First-principles data

Q: What does LDA give for LiGaGe [F-43m, #216]?
A: The V/N is 17 Å3/atom.
As measured, LiGaGe (P63mc) has a volume of 17.07 Å³/atom (diffraction).

Task: estimate the r2SCAN+rVV10 result for MgZnSbN₃ [P2₁, #4].
Answer: V/N 13 Å3/atom

Q: What does r2SCAN+rVV10 give for AgBrCl₄ [I4/mcm, #140]?
A: The V/N is 24 Å3/atom.

Q: What does PBEsol give for CaAl₂Si₂ [P-3m1, #164]?
A: The V/N is 21 Å3/atom.
As measured, CaAl2Si2 (P-3m1) has a volume of 21.11 Å³/atom (diffraction).